compound; symmetry; system; lab value; functional; remark; result
InRu4Ti3; R-3m, no. 166; -; -; r2SCAN; -; "interband contribution to ε_2 at 3 eV 31; interband contribution to ε_2 at 5 eV 11"
Ta3SnS8; P63mc, no. 186; -; -; r2SCAN; -; "L* value 63; redness (a*) 3; colour coordinate b* -7; C* (CIELAB color) 8"
MgYLaO4; P21/c, no. 14; -; -; r2SCAN+rVV10; -; theoretical VBM–CBM gap 4.67 eV
Re3MnSr4Si4; I-42m, no. 121; -; -; r2SCAN+rVV10; not the ground state; volume 24.1 Å³/atom
Ti4NbWAl6; C2/m; -; -; HSE06; -; theoretical VBM–CBM gap 0.00 eV
GeSn2Zn3O6; P4mm; -; -; rev-vdW-DF2; -; conduction-band effective mass 0.74 m₀
GaZn4Cu5; P4/mmm, no. 123; -; -; r2SCAN; -; bulk modulus B 132 GPa
OsPbNa2O6; C2/m, no. 12; -; -; r2SCAN; -; "energy above the convex hull 71 meV atom⁻¹; cohesive energy 4.33 eV/atom; density ρ 6.58 g/cm³; E_form (SOC) -1.288 eV/atom"
RuYNaH6; F-43m, no. 216; at 600 K; -; r2SCAN; -; size of cubic forces relative to harmonic forces in per cent for classical thermal motion 26
Co2K3H9; P63/mmc, no. 194; -; -; HSE06; -; theoretical VBM–CBM gap 3.90 eV
ordered K0.5Na0.5CdBi; P4mm, no. 99; -; -; PBEsol; -; "G_VRH 9.15 GPa; isotropic Young's modulus in the Voigt–Reuss–Hill (VRH) scheme 24.06 GPa; C11 48.03 GPa; C12 14.28 GPa; C13 13.67 GPa; C33 24.97 GPa"
silver bromide (100)/zirconium silicate (110); -; -; -; r2SCAN+rVV10; -; "separation work 0.446 J/m2; shortest nearest-neighbour distance across the interface 2.34 Å; dipole potential step across the interface -0.299 eV"
CrV2As4; C2/m, no. 12; -; -; r2SCAN + SOC; -; orbital magnetic moment of vanadium with spins along the b axis -0.009 Bohr magnetons
OsKF8; P4/nmm, no. 129; Os-189 Moessbauer spectrometry; -; r2SCAN; -; Os isomer shift relative to a ¹⁸⁹Ir source -1.24 mm/s
ReScLi2N4; I212121, no. 24; -; -; r2SCAN; -; "energy above the convex hull 112 meV atom⁻¹; cohesive energy 5.17 eV/atom; density ρ 4.82 g/cm³; E_form (SOC) -0.923 eV/atom"
SnMnMgS4; Imma, no. 74; -; -; r2SCAN; -; "electric field gradient V_zz at Mg -0.71 ×10²¹ V/m²; EFG asymmetry (Mg) 0.72; modulus of the magnesium nuclear quadrupole coupling e²Qq/h 3.40 MHz; position of the highest-frequency peak in the magnesium NQR spectrum 0.942 MHz; electric field gradient V_zz at Mn 1.50 ×10²¹ V/m²; EFG asymmetry (Mn) 0.01"
TaNb2B6; R-3m; -; -; LDA; -; density of electronic states g(E) within roughly 0.2 eV on either side of the Fermi level 0.330 states/eV per atom
Mn4TiTaB2; C2/m, no. 12; 2 + 2 superlattice; -; PBEsol; -; volume 10.5 Å³/atom
alpha-Si3N4; -; Sn_Si defect, site 6c at 0.08 0.51 0; -; r2SCAN with HSE06 band edges; -; "transition level (0/-2) above E_v 4.48 eV; transition level (0/-2) below E_c 1.65 eV"
zinc-blende HgSe; F-43m; -; shear modulus = 14.8 GPa (isotropic average of measured elastic constants), Poisson's ratio = 0.361 (isotropic average of measured elastic constants), C11 = 61 GPa (300 K), C12 = 44 GPa (cubic); rVV10; -; "orientation-averaged shear modulus G 10.7 GPa; isotropic Young's modulus 29.6 GPa; isotropic Poisson ratio ν 0.387; C11 50.7 GPa; C12 40.2 GPa; C13 40.2 GPa"
Ca3SeO10Te2; P21, no. 4; -; -; r2SCAN; -; "average Bader volume per Ca atom 12.3 Å³; average Bader volume per Te atom 21.0 Å³; average Bader volume per Se atom 8.2 Å³; average Bader volume per O atom 16.3 Å³"
Mn2BaC2; I4/mmm, no. 139; (101)-oriented surface, 10.2 Å film; -; optPBE-vdW; -; net spin moment 0.40 μB/atom
CaFeSn3; Pm-3n; (100) surface; -; r2SCAN; -; surface formation energy 0.67 J/m2
HfCr2Ga4; I4/mmm; -; -; r2SCAN; -; "number of 4p electrons per gallium atom in filled states 2.3; E_F-referenced center of mass of the occupied Ga 4p partial DOS -4.17 eV"
AgBS2; I-42d, no. 122; -; -; r2SCAN; -; "n (E ⊥ c) 2.693; index of refraction for c-polarized light 2.571"
C8H16CoO12; P-1, no. 2; -; -; r2SCAN+U+rVV10; -; "elastic constant C11 28.8 GPa; elastic constant C12 12.9 GPa; elastic constant C13 15.3 GPa; elastic constant C22 47.0 GPa; elastic constant C23 23.2 GPa; elastic constant C33 52.5 GPa"
Ni3Mo2NbTi6; Cmmm, no. 65; -; -; PET-OMat-S (machine-learned potential); -; "polycrystalline shear wave velocity 2.421 km s⁻¹; Debye temperature from elastic wave velocities 329.7 K"
AgTlCsTe2; C2/m, no. 12; -; -; r2SCAN+rVV10; -; "E_F-referenced center of mass of the occupied Ag 4d partial DOS -4.27 eV; number of 5s electrons per tellurium atom in filled states 1.8; E_F-referenced center of mass of the occupied Te 5s partial DOS -11.19 eV; number of 5p electrons per tellurium atom in filled states 4.6; E_F-referenced center of mass of the occupied Te 5p partial DOS -2.43 eV"
SnSrSe2; Cm, no. 8; -; -; LDA; -; theoretical VBM–CBM gap 0.53 eV
RuPdBaO6; P312, no. 149; -; -; r2SCAN; -; "product of resistivity and electron mean free path along the least favourable axis 147 ×10⁻¹⁶ Ω m²; transport spin polarisation 100 %"
MnLa4Se7; Cm, no. 8; -; -; r2SCAN+rVV10; -; "average partial charge on lanthanum by Bader partitioning 1.84 e; average partial charge on manganese by Bader partitioning 1.21 e; average partial charge on selenium by Bader partitioning -1.22 e"
Mg2CaGe; P4/nmm, no. 129; -; -; r2SCAN; -; "450 nm reflectance 56 %; 550 nm reflectance 59 %; 633 nm reflectance 44 %; 650 nm reflectance 42 %"